Computed values

## Sr4MgTe5 [R-3m], on the lattice of Ca4MgTe5
HSE results
theoretical band gap: 2.01 eV

## NaZnSb (sodium zinc antimonide) [#194]
HSE results
theoretical band gap: 1.49 eV

## TlBaLaSi3O9 [#2]
r²SCAN results
theoretical band gap: 4.22 eV

## InGa4AlN6 [#143]
HSE results
theoretical band gap: 3.02 eV

## La3In3Se2S4 [#1]
GW (G0W0@r2SCAN) results
theoretical band gap: 1.80 eV

## Bi6O5F8 [#1]
HSE results
theoretical band gap: 4.16 eV

## Na2Zn3(SeO3)4 [C2/c]
r²SCAN results
theoretical band gap: 4.09 eV

## Ag2CdSiS4 [#121]
HSE results
theoretical band gap: 2.09 eV
expt.: Ag2CdSiS4 (Pmn21): band gap = 2.56 eV (powder, diffuse reflectance)

## Tl2YOsO7 [#65]
HSE results
theoretical band gap: 0.81 eV

## MgCrSi2O6 [#15]
HSE results
theoretical band gap: 3.16 eV

## B2 HfOs
r²SCAN results
theoretical band gap: 0.00 eV

## Li2CdGeSe2Te2 [#42], biaxially strained by +1% in the (010) plane
DFT-LDA results
theoretical band gap: 0.46 eV

## Rb2In4O7 [#162]
HSE results
theoretical band gap: 3.03 eV

## LaMnSbO6 [#149], biaxially strained by +1% in the (0001) plane
PBEsol+U results
theoretical band gap: 2.17 eV

## FePO4 (iron phosphate) [#186]
HSE results
theoretical band gap: 4.25 eV

## Mn2Ga2S5 [#164], ferromagnetically ordered
rev-vdW-DF2 results
theoretical band gap: 0.00 eV
expt.: Mn2Ga2S5 (P-3m1): band gap = 1.58 eV (powder, diffuse reflectance)

## ZrTi2Cu [#123]
r²SCAN results
theoretical band gap: 0.00 eV

## KHI2 [#140]
sX-LDA results
theoretical band gap: 4.31 eV

## BaSr3Np2N6 [#12]
r²SCAN results
theoretical band gap: 0.57 eV

## TaB (tantalum monoboride) [#62]
r²SCAN results
theoretical band gap: 0.00 eV
expt.: TaB (Cmcm): band gap = 0 eV (a metal, no gap)

## MgLaScCd [#216]
r²SCAN results
theoretical band gap: 0.00 eV

## Ag2S3O6 [C2/c]
r2SCAN+rVV10 results
theoretical band gap: 2.35 eV

## Fe(SCN)2 (iron(II) thiocyanate) [#12]
r2SCAN+rVV10 results
theoretical band gap: 0.78 eV
expt.: band gap = 3.2 eV (powder, diffuse reflectance)

## LaRhH6 [R-3m]
GGA-PBEsol results
theoretical band gap: 1.73 eV

## Pt6Cu5Al [#65]
r²SCAN results
theoretical band gap: 0.00 eV

## YScAlN3 [#156], +2.4% uniaxial deformation along [1-100], cell otherwise fixed
HSE results
theoretical band gap: 1.36 eV

## Mg3Zn3S2Te4 [#156]
AK13 results
theoretical band gap: 1.65 eV

## ordered Sn0.25Ge0.75S [#6]
mBEEF results
theoretical band gap: 1.31 eV
expt.: Sn0.25Ge0.75S (Pnma): band gap = 1.4 eV (nanostructure, diffuse reflectance)

## lanthanum zirconate pyrochlore, biaxially strained by +2% in the (001) plane
HISS results
theoretical band gap: 6.33 eV

## Be2Ge2AsP3 [#5]
G0W0 with spin-orbit coupling results
theoretical band gap: 1.66 eV

## C12H8CdI2N2 [C2/c]
HSE results
theoretical band gap: 3.04 eV

## Ag2TlInS4 [#82]
GGA-PBEsol results
theoretical band gap: 0.00 eV